Task: estimate the r2SCAN+rVV10 result for As₄Sn₃ (#215) (T = 600 K).
Answer: force from third-order IFCs as % of that from second-order IFCs at classical thermal displacements 25, percentage contribution of four-phonon processes to the scattering of heat-carrying phonons 16 and Wigner coherence term as a percentage of total κ_L 2

Task: estimate the r2SCAN + spin-orbit coupling result for AgCa₂Si₃ (#69) (remark: The undoped crystal's own electrons and holes change the coefficient by 10 μV/K or more up to 10²¹ per cm³ at 300 K, up to 10²¹ at 600 K and up to 10²¹ at 900 K, and the second set's often at heavier doping and lower temperature too. Those values, of which some even have their sign reversed, hang on the overlap, and on giving electrons and holes the same relaxation time. r2SCAN can close a real gap. HSE06 gives these bands no gap).
Answer: intrinsic S at 300 K -4 μV/K, intrinsic S at 600 K -10 μV/K and intrinsic S at 900 K -16 μV/K

Q: What does r2SCAN give for the (11-20) surface of BaSnO3 (R-3) (5.7 Å film)?
A: The computed band gap is 3.02 eV.
As measured, bulk BaSnO3 (Pm-3m) has a band gap of 3.15 eV (powder, diffuse reflectance).

Task: estimate the HSE06+D3 result for In₁₆LuS₄₈Sc₁₅ (#1).
Answer: net spin moment 0.00 μB/atom

Q: What does r2SCAN+U give for MoO₆ScZr (#102)?
A: The E_hull is 57 meV atom⁻¹ and the density is 5.03 g/cm³.

Task: estimate the r2SCAN result for the (001) surface of V2MnPd6 (C2/m) (7.7 Å film).
Answer: mean NN distance 2.591 angstrom, z_max − z_min of the slab's atomic positions 6.819 angstrom and shortest nearest-neighbor distance 2.571 angstrom

Task: estimate the r2SCAN result for ZrFe5Si3 (P63/m) (remark: the magnetic order is undecided).
Answer: maximum local magnetic moment 2.70 Bohr magnetons, saturation magnetization 1.05 T, magnitude of the spin polarization at the Fermi level 28 % and magnetic energy difference ΔE = E_other − E_FM (lowest-energy other order) 3 meV per magnetic atom

Task: estimate the r2SCAN result for Cu₂Ge₅P₈Zn (#81).
Answer: density 4.32 g/cm³, decomposition energy (negative if stable) 11 meV atom⁻¹, cohesive energy per atom 3.65 eV atom⁻¹ and total density of states (TDOS) at E_F 0.00 per eV per atom

Task: estimate the PBEsol + spin-orbit coupling result for ZrAgSn2 (P4/nmm).
Answer: Eliashberg coupling constant λ 0.39, relative contribution of the three lowest phonon branches to λ 16 %, T_c 0.20 K, T_c (anisotropic) 0.25 K, T_c^McMillan 0.23 K and Allen–Dynes T_c 0.24 K

Q: What does r2SCAN give for BaBiO₆SbSr (#2)?
A: The Ba 5p orbital occupancy per atom is 5.9, the centroid of the occupied Ba 5p PDOS (E_VBM = 0) is -11.47 eV, the Bi 6s orbital occupancy per atom is 1.8, the centroid of the occupied Bi 6s PDOS (E_VBM = 0) is -8.29 eV, the Bi 6p orbital occupancy per atom is 1.3 and the centroid of the occupied Bi 6p PDOS (E_VBM = 0) is -4.56 eV.

Q: What does r2SCAN give for CoGa₂Rh (#225)?
A: The largest sphere-integrated spin magnetisation is 1.20 Bohr magnetons.

Task: estimate the HSE06 + spin-orbit coupling result for n-type carriers in BKMgO₃ (#198).
Answer: thermoelectric power at 900 K and a carrier density of 1e+18 cm⁻³ -555 μV/K, thermoelectric power at 900 K and a carrier density of 1e+19 cm⁻³ -358 μV/K and thermoelectric power at 900 K and a carrier density of 1e+20 cm⁻³ -173 μV/K

Task: estimate the r2SCAN result for a (101)-oriented surface of chalcopyrite copper aluminum disulfide.
Answer: surface energy γ 0.63 J/m^2

Q: What does HSE06+D3 give for Ga₂SeTe (#187)?
A: The lowest optical-branch frequency at the BZ center (negative for an imaginary mode) is 13.27 cm^-1.

Q: What does r2SCAN+rVV10 give for CuCrP₂S₆ (CCPS) (#14)?
A: The computed band gap is 1.47 eV.

Q: What does r2SCAN shifted to the HSE06 gap give for K2Sr2NpO6 (C2/m)?
A: The direct absorption onset at α = 1 μm⁻¹ is 5.36 eV, the computed offset of the absorption onset above the band gap is 1.03 eV, the direct absorption onset at α = 10 μm⁻¹ is 5.45 eV, the direct absorption coefficient at 589 nm is 0.00 per μm and the η_max of an ideal 0.5 μm thick solar cell (direct transitions only) is 0.0 %.

Q: What does r2SCAN and r2SCAN+rVV10 give for CdSeTeZn (#160) (remark: signs depend on the cell's orientation)?
A: The Pockels coefficient r33 is 3.86 pm/V, the Pockels coefficient r22 is -3.45 pm/V, the Pockels coefficient r51 is -2.60 pm/V and the Pockels coefficient r13 is -2.51 pm/V.

Q: What does r2SCAN give for Mg6Rh5Sn (Immm)?
A: The ε_2 at 0.5 eV excluding the intraband (Drude) term is 64, the ε_2 at 0.75 eV excluding the intraband (Drude) term is 48, the ε_2 at 1 eV excluding the intraband (Drude) term is 45, the ε_2 at 1.25 eV excluding the intraband (Drude) term is 40, the ε_2 at 1.5 eV excluding the intraband (Drude) term is 29 and the ε_2 at 2 eV excluding the intraband (Drude) term is 16.

Task: estimate the r2SCAN result for Bi₁₄Mo₅O₃₆ (#5).
Answer: largest thickness-shear coupling k² 0.9 %, largest effective transverse piezoelectric coefficient of a clamped film 0.52 C/m² and energy harvesting figure of merit in the optimum orientation 0.88 GPa

Task: estimate the r2SCAN+U result for CrF₆Fr₃ (#225).
Answer: size of the spin moment per chromium atom with spin-orbit interaction included 2.42 Bohr magnetons and total spin magnetic moment with spin-orbit coupling 3.00 μB per formula unit

Q: What does PBEsol give for Se₄Sr₅Te (#71) ([001] axis strained uniaxially by +1.2%)?
A: The average volume per atom is 31.2 A^3/atom.

Task: estimate the r2SCAN result for Al₆NiRu₅ (#123).
Answer: phonon resistivity ρ_ph perpendicular to c at T = 300 K 8.742 uOhm cm, ρ_ph(300 K) along c 18.28 uOhm cm, electron-phonon coupling strength λ 0.323 and electron mean free path at 300 K 8.818 nm

Task: estimate the HSE06 + spin-orbit coupling result for cubic cesium tin bromide.
Answer: intrinsic S at T = 300 K (DOS scattering model) 408 μV/K, intrinsic S at T = 600 K (DOS scattering model) 272 μV/K and intrinsic S at T = 900 K (DOS scattering model) 208 μV/K

Task: estimate the r2SCAN result for La₃MgO (#221) (at p = 2 GPa).
Answer: unit-cell edge length a 5.068 angstrom, density 5.831 g/cm³, mean NN distance 2.744 angstrom, min. O–1NN distance 2.534 angstrom, longest O bond length in the first coordination shell 2.534 angstrom and (V − V_0)/V_0 -3.188 %

Q: What does r2SCAN give for F₄ScTl (#15)?
A: The F 2p orbital occupancy per atom is 5.6 and the centroid of the occupied F 2p PDOS (E_VBM = 0) is -3.16 eV.

Q: What does r2SCAN give for BrClCsInO₃Te (#2) (temperature: 300)?
A: The c-axis phonon thermal conductivity κ_ph at T = 300 K (Boltzmann transport equation, r²SCAN meta-GGA) is 0.35 W m⁻¹ K⁻¹.

Task: estimate the mTASK result for H₂Na₂S (#15).
Answer: computed band gap 7.34 eV

Q: What does r2SCAN give for Ir₂RhTa₃ (#123)?
A: The V_zz at the Rh nucleus is 2.37 ×10²¹ V/m² and the η_Q(Rh) is 0.00.

Task: estimate the r2SCAN+rVV10 with HSE06 band edges result for the Immm Rb₂PtS₂(001)/P-1 HfZrO₄(001) [baddeleyite (001)] interface.
Answer: E_v(film) - E_v(substrate) 4.35 eV and E_c(film) - E_c(substrate) 1.39 eV

Q: What does SevenNet-l3i5 (machine-learned potential) give for CsHgBiF6 (P3)?
A: The average volume per atom is 16.5 A^3/atom.

Task: estimate the r2SCAN result for In₂S₃ (indium sulfide) (#9).
Answer: Fröhlich α for holes 1.8 and electron polaron coupling constant α 0.84

Task: estimate the BEEF-vdW result for Al₂Cl₂SSe (#2).
Answer: ΔH_f -1.33 eV atom⁻¹